First-principles data

G0W0@r²SCAN run on NaH3Se2O6 [P21/c], on the r2SCAN structure finished: calculated smallest direct gap = 7.48 eV [measured: optical gap 4.9 eV (single crystal, 298 K, approximate value, optical absorption edge)]
hybrid DFT (HSE06) run on Fe2F5·2H2O [C2/c] finished: calculated smallest direct gap = 1.45 eV
hybrid DFT (HSE06) run on Na2Mn2Cl7 [C2/m] finished: calculated smallest direct gap = 1.22 eV
hybrid DFT (HSE06) run on C15H13Br4NO4 [P-1] finished: calculated smallest direct gap = 3.31 eV, calculated fundamental gap including spin–orbit effects = 3.30 eV
hybrid DFT (HSE06) run on alpha'-Sr2SiO4 finished: calculated smallest direct gap = 6.21 eV, calculated fundamental gap including spin–orbit effects = 6.21 eV, density = 4.54 g/cm3, energy above the lowest-energy combination of other phases = 9 meV atom⁻¹ [measured: density 4.5 g/cm³ (orthorhombic, 298 K)]
hybrid DFT (HSE06) run on SbSeBr [Pnma] finished: calculated smallest direct gap = 2.14 eV, calculated fundamental gap including spin–orbit effects = 1.79 eV, calculated lowest direct bandgap including spin-orbit interaction = 1.96 eV [measured: band gap 1.84 eV (SbSI type)]
hybrid DFT (HSE06) run on K2SrHfTe4 [P2/m] finished: calculated smallest direct gap = 1.01 eV, calculated fundamental gap including spin–orbit effects = 0.81 eV, calculated lowest direct bandgap including spin-orbit interaction = 0.81 eV
hybrid DFT (HSE06) run on Rb2Gd4Cu4S9 [C2/m] finished: calculated smallest direct gap = 1.93 eV [measured: optical gap 1.94 eV (at an unstated temperature, by diffuse reflectance)]
RPBE run on orthorhombic LiGaS2 finished: calculated smallest direct gap = 2.93 eV [measured: optical gap 4.02 eV (at 80 K, from a Tauc plot of absorption, on a single crystal)]
DFT (r2SCAN) run on h-BN-type MgO finished: calculated smallest direct gap = 4.09 eV [measured: MgO (rock-salt, Fm-3m): band gap 7.8 eV (approximate)]
hybrid DFT (HSE06) run on SrPuI4 [C2/m] finished: calculated smallest direct gap = 1.16 eV
hybrid DFT (HSE06) run on Fe2TcBr8 [C2/m] finished: calculated smallest direct gap = 1.73 eV
hybrid DFT (HSE06) run on Sn2Sb2Se5 [P-3m1] finished: calculated smallest direct gap = 0.38 eV, calculated fundamental gap including spin–orbit effects = 0.31 eV, calculated lowest direct bandgap including spin-orbit interaction = 0.31 eV
hybrid DFT (HSE06) run on Li2Ni3GaO8 [C2/m] finished: calculated smallest direct gap = 2.33 eV
hybrid DFT (HSE06) run on C6H18F4GeP2 [P21/c] finished: calculated smallest direct gap = 6.96 eV, calculated fundamental gap including spin–orbit effects = 6.85 eV
hybrid DFT (HSE06) run on LaVSe3 [Pnma] finished: calculated smallest direct gap = 0.70 eV
DFT (r2SCAN) run on HfTeO5 [C2/c] finished: calculated smallest direct gap = 2.94 eV, calculated fundamental gap including spin–orbit effects = 2.76 eV
hybrid DFT (HSE06) run on RaCaMgAs2 [Cmc21] finished: calculated smallest direct gap = 1.41 eV, calculated fundamental gap including spin–orbit effects = 1.22 eV, calculated lowest direct bandgap including spin-orbit interaction = 1.41 eV
hybrid DFT (HSE06) run on TiC5H5Cl3 [P21/m] finished: calculated smallest direct gap = 3.77 eV, calculated fundamental gap including spin–orbit effects = 3.77 eV
an optimally tuned hybrid with spin-orbit coupling run on Cs2HgSn3S8 [P212121], on the r2SCAN+rVV10 structure finished: calculated smallest direct gap = 3.20 eV [measured: band gap 2.72 eV (orthorhombic)]
hybrid DFT (HSE06) run on Rb3LaPu2S6 [C2/m] finished: calculated smallest direct gap = 2.53 eV
hybrid DFT (HSE06) run on Ag2HgSiSe2S2 [C2] finished: calculated smallest direct gap = 1.42 eV, calculated fundamental gap including spin–orbit effects = 1.24 eV, calculated lowest direct bandgap including spin-orbit interaction = 1.37 eV
hybrid DFT (HSE06) run on TaO(BO3) [Imma] finished: calculated smallest direct gap = 4.81 eV
r²SCAN+rVV10 run on K2CuAsBr6 [Fm-3m] finished: calculated smallest direct gap = 1.53 eV
hybrid DFT (HSE06) run on C8H20Br2CoO6 [P-1] finished: calculated smallest direct gap = 4.62 eV
DFT (r2SCAN) run on CsLi6NbO6 [R-3m] finished: calculated smallest direct gap = 4.35 eV
hybrid DFT (HSE06) run on ScCuZnP2 [P3m1] finished: calculated smallest direct gap = 1.18 eV, density = 4.76 g/cm3, energy above the lowest-energy combination of other phases = -27 meV atom⁻¹
hybrid DFT (HSE06) run on Na2ZnRhF7 [Imma] finished: calculated smallest direct gap = 4.46 eV, calculated fundamental gap including spin–orbit effects = 4.34 eV
hybrid DFT (HSE06) run on C12H8Cl6O2 [P-1] finished: calculated smallest direct gap = 4.47 eV, calculated fundamental gap including spin–orbit effects = 4.44 eV
GW (G0W0@r²SCAN) run on 2H-AgGaO2 finished: calculated smallest direct gap = 3.62 eV, Z_VBM = 0.76, quasiparticle residue at the bottom of the conduction band = 0.80, calculated fundamental gap including spin–orbit effects = 2.21 eV, calculated lowest direct bandgap including spin-orbit interaction = 3.58 eV [measured: AgGaO2 (β, Pna21): band gap 2.1 eV; AgGaO2 (β, cristobalite type): band gap 2.18 eV]
hybrid DFT (HSE06) run on Ac2NI3 [Pbcn] finished: calculated smallest direct gap = 3.49 eV
r²SCAN+U run on SrAgCrF6 [P21/c] finished: calculated smallest direct gap = 3.59 eV